Simulation summary

At the r²SCAN level, Au2F5 (P-1) shows an electron effective mass at 2° from the normal to the ac plane of 1.5 m_0, an effective electron mass at 4° to the a direction of 3.9 m_0 and an electron effective mass me* at 3° from the (001) normal of 26 m_0.

According to r2SCAN+SOC, calcium metasilicate (Cmcm) has a calculated energy gap of 4.19 eV.

At the HSE level, Au2SiO3 (P2_12_12_1) shows an average volume per atom of 16.1 Å³ per atom.

At the r²SCAN level, RbUPuO6 (C2/m) shows a hole effective mass along the b axis of 3.5 m_0, a mh* (6° from a) of 5.7 m_0 and an effective mass of holes at 6° to the ab-plane normal of 14 m_0.

According to r2SCAN+U, Ba3Fe2WO9 (P6_3mc) has a G-modulus of 62.1 GPa, a Young modulus of 161 GPa, a Poisson coefficient of 0.29, a ρ of 6.90 g/cm³, a bulk modulus B of 129 GPa and an elastic anisotropy index Aᵁ of 0.28.

At the HSE level, stannite copper cadmium germanium selenide (I-42m) shows an E_form of -0.47 eV atom⁻¹.

According to r²SCAN, Ba3CdTc2O9 (P-3m1) has an E_hull of 0.0 meV/atom, an E_coh per atom of 5.31 eV atom⁻¹ and a ρ of 6.87 g/cm³.

At the r²SCAN level, CdMg2STe2 (C222) shows a lowest q = 0 optical phonon frequency ν_opt (minus sign if imaginary) of 24.97 1/cm.

At the r2SCAN+rVV10 level, protactinium tetrachloride (I4_1/amd) shows a dω_max/dP of 7.1 cm-1/GPa, a mode Grüneisen parameter γ of the highest optical phonon of 0.81, a smallest Gruneisen parameter of phonon modes at 50 cm-1 and above of 0.59 and a bulk modulus of elasticity of 37 GPa.

At the r2SCAN+rVV10 level, Ti2S3 (C2/m) shows a ρ of 3.70 g/cm³, a formation energy with respect to competing phases of 21 meV/atom, an E_coh per atom of 5.46 eV atom⁻¹ and an electronic DOS g(EF) of 0.53 per eV per atom. In the lab, Ti2S3 (cubic, Fd-3m) shows a density of 3.584 g/cm³.

At the r²SCAN level, CsNa2AlO3 (C2/m) shows a ρ of 3.75 g/cm³ and an E_coh per atom of 4.29 eV atom⁻¹.

At the r2SCAN + spin-orbit coupling level, Li4MnTaO6 (C2) shows a magnetic polarization J (spin only) of 0.42 T.

At the HSE level, Nb on Ta's site in amorphous Ta2O5 (remark: this method missed its lab check; a learned potential made the glass) shows a σ of the vertical level E − EV over sites, q = +1 → 0 of 0.11 eV, a σ of the vertical level E − EV over sites, q = -1 → 0 of 0.15 eV and a σ of the vertical level E − EV over sites, q = -2 → -1 of 0.74 eV.

According to HSE, a dysprosium atom occupying a strontium lattice site in strontium scandate (Pnma) (remark: further charges may be stable; 4f levels left out) has a charge-state transition level (1+/0) referenced to the VBM of 5.12 eV and a charge-state transition level (1+/0) under the CBM of 0.04 eV.

At the GGA-PBEsol level, Cu2MgSiSe2Te2 (Fmm2) shows an average volume per atom of 24.2 Å³ per atom.

According to r²SCAN, Y4PtAg3 (P4/mmm) has an unscreened Drude ħω_p of 5.10 eV, a smallest principal Drude plasma energy ħω_p of 4.92 eV, a first (lowest) plasmon energy of 11.54 eV, a quasi-static Q_LSPR (−ε1/ε2) at 633 nm of 0.63, an αs (opaque sample) of 38 % and a visible light transmittance of a 10 nm film of 53 %.

According to r2SCAN with HSE06 band edges, Mg on Na's site in O3-NaRhO2 (R-3m) (remark: further charges may be stable) has a charge-state transition level (1+/0) referenced to the VBM of 2.67 eV and a charge-state transition level (1+/0) under the CBM of 0.55 eV.

At the r²SCAN level, La2MgPd3As4 (P-4m2) shows an average volume per atom of 20.3 Å³ per atom.

According to r2SCAN+rVV10, monolayer MoSi2N4 on W(100) has a rigid work of separation of 1.056 J m⁻², an interlayer spacing at the contact of 2.35 Å, a WF of the contact of 4.187 eV and an E_vac(with sheet) − E_vac(without sheet) of -0.725 eV.

At the PBEsol+DMFT level, HfTa2VC3 (R3m) shows a highest long-lived on-site d-electron moment in the paramagnetic (PM) phase of 0.356 Bohr magnetons, a maximum equal-time d-shell moment of 1.843 Bohr magnetons and a quasiparticle mass enhancement factor m*/mb of 1.155.

At the r2SCAN + spin-orbit coupling level, wurtzite indium arsenide (P6_3mc) (remark: The undoped crystal's own electrons and holes change the coefficient by 10 μV/K or more up to 10¹⁸ per cm³ at 300 K, up to 10¹⁹ at 600 K and up to 10¹⁹ at 900 K, and the second set's often at heavier doping and lower temperature too. Those values, of which some even have their sign reversed, hang on the gap, and on giving electrons and holes the same relaxation time. r2SCAN usually makes a gap too narrow. HSE06 gives these bands a gap of 0.36 eV) shows an intrinsic electron or hole concentration at room temperature of 7.4e+16 cm^-3, an intrinsic electron or hole concentration at 600 K of 7.5e+17 cm^-3 and an intrinsic electron or hole concentration at 900 K of 2.4e+18 cm^-3.

At the r2SCAN+rVV10 level, C2/m NbAs2(20-1) on top of C2/m TaAs2(10-1), coincidence cell 4 shows a work of separation of 1.34 J m⁻², a shortest film–substrate distance of 2.42 Å and a work function difference (NbAs2 minus TaAs2) of -0.0141 eV.

According to r²SCAN, Y2PtAgGa4 (Amm2) (remark: metallic, and in good metals electrons carry most of the heat) has a B/G ratio of 1.71, a longitudinal sound velocity of 4.69 km s⁻¹, a shear sound velocity of 2.69 km s⁻¹, a mean sound speed of 2.99 km s⁻¹, a Debye temp. of 335 K and a lower limit of lattice thermal conductivity of 0.80 W/m-K.

At the Boltzmann equation in r2SCAN level, YNiSb (F-43m) (temperature: 300) shows a lattice thermal conductivity (κxx + κyy + κzz)/3 at room temperature in r2SCAN of 9.1 W/m-K, a smallest eigenvalue of the κL tensor at room temperature (r2SCAN-BTE) of 9.10 W/m-K, a lattice thermal conductivity anisotropy ratio κ_max/κ_min at room temperature (BTE, r2SCAN) of 1.00, a mean ratio of phonon line width to phonon frequency at room temperature (DFT-BTE, r2SCAN) of 0.80 % and a coherence fraction κC/(κP + κC) at room temperature from r2SCAN BTE calculations of 1.00 %. In experiments on it, the thermal conductivity is 2.3 W/(m K) (300 K, lattice part).